crystal; symmetry; system; functional; remark; result; observed
ordered In0.5Ga0.5N; R-3m; ε_[0001] = +1%, uniaxial; DFT (PBEsol); -; "v_t (polycrystal) 3.408 km s⁻¹; Debye temperature Θ_D from the average sound velocity 509.2 K"; -
NSr3Tl; Pm-3m; -; DFT (r2SCAN); -; "photon-energy span of the hyperbolic band 0.00 eV; CIELAB chroma C*_ab 2; lightness index L* 58; CIELAB a* 1; b* color value (+ yellow, − blue) 2; minimum plasma frequency over polarization directions 1.15 eV"; -
Li6B5; P-6m2; -; DFT (PBE); -; "calculated density 1.46 g/cm³; energy relative to competing phases 4 meV/atom; cohesive energy of the solid 3.90 eV per atom; density of states at the Fermi energy 0.11 per eV per atom"; -
Eu2PI; R-3m; -; DFT (r2SCAN); -; E_form -1.66 eV per atom; -
Dy2Ga3Pt4; Cmce; -; DFT (r2SCAN); -; "calculated density 13.69 g/cm³; energy relative to competing phases -16 meV/atom; density of states at the Fermi energy 0.44 per eV per atom"; -
Os2HfAl; Fm-3m; -; DFT (r2SCAN); -; "calculated density 15.81 g/cm³; energy relative to competing phases 65 meV/atom; cohesive energy of the solid 7.11 eV per atom; density of states at the Fermi energy 0.80 per eV per atom"; -
K4HgP2; R-3m; -; DFT (PBEsol); -; "calculated density 2.847 g/cm³; mean NN distance 2.892 Å; unit cell dimension a 5.610 Å; c-axis lattice parameter 26.90 Å; Hg-site bond length averaged over the 2 nearest neighbours 2.389 Å"; a = 5.671, c = 26.977 Å (diffraction)
LuO3Sb; Pnma; -; r²SCAN+rVV10; -; mean atomic volume 13.9 Å^3/atom; -
NaYS2; R-3m; -; WC; -; "second-order elastic constant C33 67.86 GPa; second-order elastic constant C44 26.23 GPa; Voigt-Reuss-Hill Poisson ratio ν_VRH 0.228; longitudinal wave speed c_L in a polycrystal 5.257 km s⁻¹; v_t (polycrystal) 3.122 km s⁻¹; Debye temperature Θ_D from the average sound velocity 365.7 K"; -
Fe5Li4O24P6; P-1; -; DFT (r2SCAN); -; "largest atomic magnetic moment 3.91 μ_B; volume magnetization μ_0M 0.11 T; lowest energy among non-FM spin configurations, referenced to FM -18 meV per magnetic atom"; -
MgO3V; C2/m; -; DFT (r2SCAN); -; "calculated density 4.06 g/cm³; energy relative to competing phases 51 meV/atom; cohesive energy of the solid 5.74 eV per atom"; -
cubic CaF2; -; -; r²SCAN+rVV10; -; E_form -4.29 eV per atom; formation enthalpy -290.3 kcal/mol
Li2NiAlO4; Imma; -; r²SCAN+U; -; mean atomic volume 8.1 Å^3/atom; -
GaSb doped to 10^20.02 cm⁻³ with zinc, grown at 700 °C in 10^−1 bar of hydrogen with the anion chemical potential a fraction 0.95 of the way from the anion-poor to the anion-rich limit, and subsequently annealed at 400 °C; -; -; VASP (PBEsol with hybrid band edges); -; "log10 of the p-type carrier density in 1/cm³ 20.02; E_A − E_V 0.0107 eV; supersaturation expressed as a chemical potential difference -0.288 eV"; -
Cs2F12K2Ti3; C2/m; -; r²SCAN+U; the magnetic order is undecided; magnetic moment per atom 0.21 μ_B/atom; -
rock-salt BaSe; Fm-3m; -; DFT (PBEsol); -; "modulus of rigidity (Hill average) 23.16 GPa; modulus of elasticity (Hill average) 58.30 GPa; second-order elastic constant C11 94.57 GPa; second-order elastic constant C12 13.16 GPa; second-order elastic constant C44 15.58 GPa"; -
BNi; Cmcm; -; r²SCAN+rVV10; -; mean atomic volume 7.8 Å^3/atom; volume 8.02 Å³/atom (diffraction)
AgPd; P4/mmm; at the lattice parameters of PdZn; DFT (PBEsol); doubtful; DOS within ~0.2 eV of E_F 0.570 states/eV per atom; -
KLuPo3Zn; Cmcm; -; r²SCAN+rVV10; -; "electron density-of-states effective mass 0.23 m0; minimum directional electron effective mass 0.15 m0; electron effective mass in the heaviest direction 0.35 m0; energy of the next band above the CBM at the same k-point, relative to the CBM 0.65 eV; hole density-of-states effective mass 0.53 m0; hole effective mass in the lightest direction 0.12 m0"; -
vacancy-ordered double perovskite Cs2SnCl6; Fm-3m; -0.5% biaxial strain in the (001) plane; DFT (PBEsol); -; lowest Γ-point phonon frequency excluding acoustic modes (imaginary reported as negative) 46.26 cm⁻¹; -
K3Be2F7; P21/c; -; r²SCAN+rVV10; -; E_form -3.35 eV per atom; -
Cu2HoMgZn2; Imm2; -; DFT (r2SCAN); 4f levels left out; calculated bandgap energy 0.00 eV; -
CoIrS3; Pna21; -; hybrid DFT (HSE06); -; calculated smallest direct gap 1.11 eV; -
LiMoO2; Fd-3m; -; r²SCAN+U; -; "largest atomic magnetic moment 1.70 μ_B; volume magnetization μ_0M 0.00 T; lowest energy among non-FM spin configurations, referenced to FM -260 meV per magnetic atom"; -